Calculated properties

- Mo2CAl (space group P-6m2): r2SCAN meta-GGA elastic stiffness constant C13 123.3 GPa, elastic stiffness constant C33 409.4 GPa, elastic stiffness constant C44 167.1 GPa, unscreened plasma energy averaged over polarisation directions 4.379 eV, basal-plane Drude plasma energy ħω_p 5.075 eV, ħω_p,c 2.453 eV
- rock-salt TiN (space group Fm-3m), +1.6% uniaxial strain along [111]: r2SCAN meta-GGA basal-plane resistivity due to electron-phonon scattering at 300 K 17.47 μΩ-cm, c-axis electron-phonon resistivity at 300 K 18.22 μΩ-cm, λe-ph 0.780, mean free path of electrons at 300 K 3.552 nm; vs measured: unstrained TiN (Fm-3m): resistivity = 25 μΩ cm (bulk)
- RaSrHg (space group No. 107): linear response in PBEsol dimensionless e-ph coupling constant 0.40
- LaB6 (space group No. 221): DFT (PBEsol) cell volume per atom 10.1 Å³/atom; vs measured: volume = 10.26 Å³/atom (diffraction)